ZnGe2P (Pmm2) was studied in DFT-r2SCAN, where its calculated bandgap energy equals 0.00 eV. KSrBeCl5 (C2/c) was studied in r²SCAN+rVV10, where its calculated bandgap energy equals 6.01 eV. Within DFT-r2SCAN, MgPd3P2 (C2/m) is found to have a calculated bandgap energy of 0.00 eV. the Ta-Mo-Fe compound Ta2MoFe (P4/mmm, tetragonal) was studied in HSE12s, where its calculated bandgap energy equals 0.00 eV. Within DFT-r2SCAN, Sn3Se4 (tin selenide) (R-3m, rhombohedral) is found to have a calculated bandgap energy of 0.00 eV. Ca3AlAs3 (calcium aluminum arsenide) (Pnma, orthorhombic) was studied in DFT-HSE06, where its calculated bandgap energy equals 1.35 eV. Li2RaGeSe4 (I-42m) (+0.8% biaxial strain in the (001) plane) was studied in B3PW91, where its calculated bandgap energy equals 2.83 eV. Within DFT-r2SCAN, Ba2CuN2 (barium copper nitride) (I4/mmm, tetragonal) is found to have a calculated bandgap energy of 0.00 eV. Within DFT-HSE06, Mo3WTe4Se4 (P3m1, trigonal) is found to have a calculated bandgap energy of 0.63 eV. Within DFT-HSE06, Mg3CoBr8 (R-3m) is found to have a calculated bandgap energy of 3.77 eV. Within DFT-r2SCAN, the U-Fe-Al compound U2FeAl20 (I-42m, tetragonal) is found to have a calculated bandgap energy of 0.00 eV. Within DFT-HSE06, a (001) film of SrNi4P2 (about 9 Å thick (on the ordered crystal's own axes), with Zr for the outermost Sr) is found to have a calculated bandgap energy of 0.00 eV. Measurements on GaAl2N3 (alloy, P63mc) find a band gap of 4.87 eV (film, optical transmittance and reflectance). GaAl2N3 (gallium aluminum nitride) (Cm, monoclinic) (start: r²SCAN) was studied in GW (G0W0@r²SCAN), where its calculated bandgap energy equals 5.27 eV. MgBeSn2P4 (magnesium beryllium tin phosphide) (I-4, tetragonal) was studied in DD-r²SCANH with spin-orbit coupling, where its calculated bandgap energy equals 1.97 eV. Experimentally, RbCdAuS2 (orthorhombic) has a band gap of 2.81 eV. RbCdAuS2 (rubidium cadmium gold sulfide) (Pcca, orthorhombic) was studied in DFT-HSE06, where its calculated bandgap energy equals 2.96 eV. Experimentally, Ga4Pb4GeS12 (P-421c) has a band gap of 2.35 eV (optical spectrum). Ga4Pb4GeS12 (P-421c, tetragonal) (r2SCAN-optimized structure) was studied in DD-RSH-CAM with spin-orbit coupling, where its calculated bandgap energy equals 3.12 eV. NaRbSO4 (P31c, trigonal) was studied in DFT-HSE06, where its calculated bandgap energy equals 6.50 eV. Within DFT-HSE06, La6AlInC2 (lanthanum aluminum indium carbide) (Fm-3m, cubic) is found to have a calculated bandgap energy of 0.00 eV. Within WC, full-Heusler AuBa2Sb is found to have a calculated bandgap energy of 0.60 eV. the Eu-Ga compound EuGa (C2/m, monoclinic) was studied in DFT-r2SCAN, where its calculated bandgap energy equals 0.00 eV. ordered Mg0.75Cd0.25S (R-3m, rhombohedral) was studied in HSEsol, where its calculated bandgap energy equals 2.83 eV. TiRh4Pt4 (Cm) was studied in DFT-HSE06, where its calculated bandgap energy equals 0.00 eV. LuBa2AsO6 (Fm-3m, cubic) was studied in DFT (LDA), where its calculated bandgap energy equals 3.07 eV. CaY6S8 (calcium yttrium sulfide) (Fm-3m, cubic) was studied in DFT-r2SCAN, where its calculated bandgap energy equals 0.00 eV.